Simulation summary

Within r²SCAN, amorphous germanium-arsenic-selenium-sulfur (40 at.% Ge, 13 at.% As, 23 at.% Se and 24 at.% S) (remark: a learned potential made the glass) is found to have a static relative permittivity εr of 13.507.
monoclinic ScZr₃Mn₈ (Cm) was studied in r²SCAN, where its C11 equals 158 GPa, its C12 equals 23.6 GPa, its C13 equals 27.5 GPa, its C22 equals 195 GPa, its C23 equals 20.3 GPa and its C33 equals 176 GPa.
Within r²SCAN, Y3Mg3CuAuGa (P-6) is found to have a DOS at EF with SOC of 0.62 per eV per atom.
Within r2SCAN+rVV10, orthorhombic Ag₂CuAuO₄ (Immm) is found to have a V/N of 13.9 A^3/atom.
tetragonal NaHSeO₄ (I4̄) was studied in PBEsol, where its V/N equals 11.9 A^3/atom. When NaHSeO4 (P21/c) is measured, the volume is 13.01 Å³/atom (diffraction).
Within r2SCAN+rVV10, a random alloy of Cu2ZnSi0.25Ge0.75Te4 (I-42m) is found to have a mixing enthalpy ΔH_mix of 0.2 meV/atom, an interaction parameter of mixing Ω_mix of 0.010 eV per shared site, a density of 5.96 g cm⁻³ and a relative excess volume V^E/V_Vegard of 0.0 %.
Within r2SCAN with HSE06 band edges, Cl on the O site (Cl_O) in triclinic SrBi₆O₄(PO₄)₄ (P1̄) (on the 2i (0.32, 0.91, 0.9) site) is found to have a zero-phonon transition energy for hole capture by the q = 0 defect of 3.79 eV, a Franck–Condon shift for hole capture at charge 0 of 1.06 eV, an avg. phonon energy (h⁺ capture at q = 0) of 50 meV, a classical energy barrier for hole capture by multiphonon emission at charge 0 of 1.75 eV, a PL peak position for radiative hole capture by the 0 charge state of 2.73 eV and a PL band width W(300 K) for hole capture by the 0 state of 0.63 eV.
Hf on the W site (Hf_W) in trigonal Ta₂WN₃ (P3) (sublattice concentration 1/6) was studied in r2SCAN+SOC, where its substitution energy E_sub equals -4.67 eV.
Within r²SCAN, Ba2Pd4ZnSn3 (P-4m2) is found to have a Re(ε) at 633 nm of -7.7 and an imaginary permittivity ε″ at 633 nm of 13.
Within MS2, tetragonal PtAlSi (P4/nmm) is found to have an average DOS within approximately ±0.2 eV of the Fermi level of 0.349 states/eV per atom.
orthorhombic LiSrAs (Pnma) (T = 300 K) was studied in r²SCAN, where its κL along a in a single 100 nm grain equals 1.8 W m-1 K-1, its grain-interior phonon thermal conductivity parallel to b at 100 nm grain size equals 2.7 W m-1 K-1 and its lattice contribution to the thermal conductivity along c within one grain of size 100 nm equals 1.5 W m-1 K-1.
Within r2SCAN + SOC, negative charge carriers (e⁻) in tetragonal YBi(AsO₄)₂ (I4̄m2) is found to have a S (900 K, doping 1e+18 cm⁻³) of -676 μV K⁻¹, a S (900 K, doping 1e+19 cm⁻³) of -478 μV K⁻¹, a S (900 K, doping 1e+20 cm⁻³) of -283 μV K⁻¹ and a S (900 K, doping 1e+21 cm⁻³) of -112 μV K⁻¹.
beta-Sn2P2O7 (P-1) was studied in r²SCAN, where its heat of formation equals -2.06 eV atom⁻¹.
C on the Bi site (C_Bi) in orthorhombic Ba₂MgBiSb (Cmc2₁) was studied in r2SCAN+rVV10 with HSE06 band edges, where its unpaired-electron count n_unp at a net charge of 0 equals 1 and its unpaired-electron count n_unp at a net charge of -1 equals 0.00.
the K(110)/CdF₂(110) interface, lattice match 2 was studied in r2SCAN+rVV10, where its shortest interatomic distance across the interface equals 2.47 Å and its dipole potential step across the interface equals -1.54 eV.
amorphous Hf54Sc25Zr21 oxide was studied in r2SCAN+rVV10 (remark: a learned potential made the glass), where its harmonic cV at 500 K equals 0.409 kJ/(kg K) and its harmonic cV at 600 K equals 0.422 kJ/(kg K).